First-principles data

CsCl-type thallium(I) bromide (#221) / r2SCAN+rVV10 / elastic constant C33 46.2 GPa / elastic constant C44 11.5 GPa / elastic constant C66 11.5 GPa; vs experimental value: C44 7.56 GPa (cubic, single crystal, 293 K)
Zn2HfTiO6 (R3) / PBE0+SOC / elastic constant C33 294.2 GPa / elastic constant C44 83.06 GPa / Poisson's ratio (Hill average) 0.314 / longitudinal speed of sound in a polycrystal 6.805 km/s / transverse speed of sound in a polycrystal 3.545 km/s / elastic Debye temperature 533.5 K
tetragonal Au3SbSe4 (#121) / DFT-PBEsol / elastic constant C33 72.66 GPa / elastic constant C44 17.30 GPa / Poisson's ratio (Hill average) 0.422 / longitudinal speed of sound in a polycrystal 3.187 km/s / transverse speed of sound in a polycrystal 1.169 km/s / elastic Debye temperature 132.7 K
Y2O2BrI (P4mm) / rVV10 / elastic constant C33 32.53 GPa / elastic constant C44 13.56 GPa / Poisson's ratio (Hill average) 0.236
hexagonal ZrCo3Si2 (#191) / DFT-r2SCAN / elastic constant C33 462.2 GPa / elastic constant C44 132.0 GPa / Poisson's ratio (Hill average) 0.231 / longitudinal speed of sound in a polycrystal 7.589 km/s / transverse speed of sound in a polycrystal 4.488 km/s / elastic Debye temperature 636.6 K
YAP (yttrium orthoaluminate) / vdW-DF3-opt2 / elastic constant C33 361 GPa / elastic constant C44 139 GPa / elastic constant C66 161 GPa
Os (P63/mmc) / vdW-DF-cx / elastic constant C33 880 GPa / elastic constant C44 270 GPa / elastic constant C66 272 GPa; vs experimental value: C33 819.9 GPa (single crystal, 300 K), C44 270 GPa (single crystal), C66 268 GPa (single crystal)
rhombohedral GaAlNP (#160) / DFT-HSE06 / elastic constant C33 286.1 GPa / elastic constant C44 58.29 GPa / Poisson's ratio (Hill average) 0.263 / Vickers hardness (empirical estimate) 10.29 GPa / longitudinal speed of sound in a polycrystal 7.420 km/s / transverse speed of sound in a polycrystal 4.210 km/s
trigonal Y2Pt3PdGa2 (#156) / DFT-PBEsol / elastic constant C33 196.6 GPa / elastic constant C44 50.33 GPa / Poisson's ratio (Hill average) 0.348 / longitudinal speed of sound in a polycrystal 4.184 km/s / transverse speed of sound in a polycrystal 2.018 km/s / elastic Debye temperature 256.6 K
Ca4Pt3Ag (R-3m) / DFT-PBEsol / elastic constant C33 120.9 GPa / elastic constant C44 27.24 GPa / Poisson's ratio (Hill average) 0.312 / longitudinal speed of sound in a polycrystal 3.626 km/s / transverse speed of sound in a polycrystal 1.895 km/s / elastic Debye temperature 228.7 K
tetragonal Cu2SnGeP4 (#82) / DFT-PBEsol / elastic constant C33 114.9 GPa / elastic constant C44 30.98 GPa / Poisson's ratio (Hill average) 0.395
hexagonal W2GaC (#194) / DFT-HSE06 / elastic constant C33 349.9 GPa / elastic constant C44 144.8 GPa / Poisson's ratio (Hill average) 0.298 / longitudinal speed of sound in a polycrystal 5.156 km/s / transverse speed of sound in a polycrystal 2.768 km/s / elastic Debye temperature 389.7 K
ZrTi2Al4 (I4/mmm) / DFT-HSE06 / elastic constant C33 211.2 GPa / elastic constant C44 74.54 GPa / Poisson's ratio (Hill average) 0.229 / longitudinal speed of sound in a polycrystal 7.414 km/s / transverse speed of sound in a polycrystal 4.396 km/s / elastic Debye temperature 562.7 K
YSc2SnC (P4/mmm) / DFT-PBEsol / elastic constant C33 221.3 GPa / elastic constant C44 64.15 GPa / Poisson's ratio (Hill average) 0.192 / longitudinal speed of sound in a polycrystal 6.252 km/s / transverse speed of sound in a polycrystal 3.862 km/s / elastic Debye temperature 470.6 K
trigonal YIn2S3 (#164) / DFT-r2SCAN / elastic constant C33 82.24 GPa / elastic constant C44 16.93 GPa / Poisson's ratio (Hill average) 0.310 / longitudinal speed of sound in a polycrystal 4.054 km/s / transverse speed of sound in a polycrystal 2.127 km/s / elastic Debye temperature 243.2 K
Ti2RuC (P63/mmc) / DFT-r2SCAN / elastic constant C33 411.9 GPa / elastic constant C44 32.54 GPa / Poisson's ratio (Hill average) 0.346 / longitudinal speed of sound in a polycrystal 6.769 km/s / transverse speed of sound in a polycrystal 3.285 km/s / elastic Debye temperature 472.6 K
hexagonal close-packed technetium / r2SCAN+D3 / elastic constant C33 592 GPa / elastic constant C44 120 GPa / elastic constant C66 130 GPa
Nb2Os (P-3m1) / DFT-HSE06 / elastic constant C33 408.8 GPa / elastic constant C44 151.2 GPa / Poisson's ratio (Hill average) 0.295 / longitudinal speed of sound in a polycrystal 5.819 km/s / transverse speed of sound in a polycrystal 3.139 km/s / elastic Debye temperature 411.8 K
orthorhombic Re2P (#62) / BLYP / elastic constant C33 408 GPa / elastic constant C44 161 GPa / elastic constant C66 150 GPa
PbCrO4 (P21/c) / rVV10 / elastic constant C33 87.4 GPa / elastic constant C44 25.3 GPa / elastic constant C66 16.4 GPa
ZrTiCu (P4/nmm) / DFT-HSE06 / elastic constant C33 168.9 GPa / elastic constant C44 66.17 GPa / Poisson's ratio (Hill average) 0.301 / longitudinal speed of sound in a polycrystal 5.416 km/s / transverse speed of sound in a polycrystal 2.889 km/s / elastic Debye temperature 371.5 K
alpha-scandium / vdW-DF2 / elastic constant C33 98.7 GPa / elastic constant C44 28.7 GPa / elastic constant C66 30.1 GPa; vs experimental value: C33 107 GPa (hexagonal, single crystal, 298 K), C44 27.7 GPa (295 K, measured values compiled by Hearmon), C66 29.8 GPa (hcp, 300 K)
cubic strontium fluoride / rev-vdW-DF2 / elastic constant C33 122 GPa / elastic constant C44 31.3 GPa / elastic constant C66 31.3 GPa; vs experimental value: C44 32.91 GPa (fluorite, single crystal, 77 K, ultrasonic)
orthorhombic iron oxychloride (FeOCl) (#59) / rev-vdW-DF2 / elastic constant C33 31.0 GPa / elastic constant C44 11.7 GPa / elastic constant C66 46.3 GPa
CsH2PO4 (P21/m) / LAK / elastic constant C33 44.7 GPa / elastic constant C44 8.6 GPa / elastic constant C66 9.7 GPa
211 MAX phase vanadium aluminum carbide / revPBE / elastic constant C33 312 GPa / elastic constant C44 144 GPa / elastic constant C66 129 GPa
tetragonal Cd3Pt4In (#139) / DFT-PBEsol / elastic constant C33 233.2 GPa / elastic constant C44 68.94 GPa / Poisson's ratio (Hill average) 0.344 / longitudinal speed of sound in a polycrystal 4.034 km/s / transverse speed of sound in a polycrystal 1.967 km/s / elastic Debye temperature 257.0 K
NaNO2 (Imm2) / r2SCAN0 / elastic constant C33 73.1 GPa / elastic constant C44 15.7 GPa / elastic constant C66 10.9 GPa
tetragonal bismuth oxide iodide / r2SCAN+D3(BJ) / elastic constant C33 28.99 GPa / elastic constant C44 12.32 GPa / Poisson's ratio (Hill average) 0.244
rhombohedral Au2Pb5 (#166) / DFT-r2SCAN / elastic constant C33 53.02 GPa / elastic constant C44 14.81 GPa / Poisson's ratio (Hill average) 0.442 / longitudinal speed of sound in a polycrystal 2.293 km/s / transverse speed of sound in a polycrystal 0.740 km/s / elastic Debye temperature 81.42 K
rock-salt quicklime / r2SCAN+D3 / elastic constant C33 244 GPa / elastic constant C44 79.6 GPa / elastic constant C66 79.6 GPa; vs experimental value: C44 81 GPa (NaCl type, single crystal, 298 K, adiabatic)
orthorhombic Ba4Ru3O10 (#64) / r2SCAN+D3 / elastic constant C33 168 GPa / elastic constant C44 52.5 GPa / elastic constant C66 45.8 GPa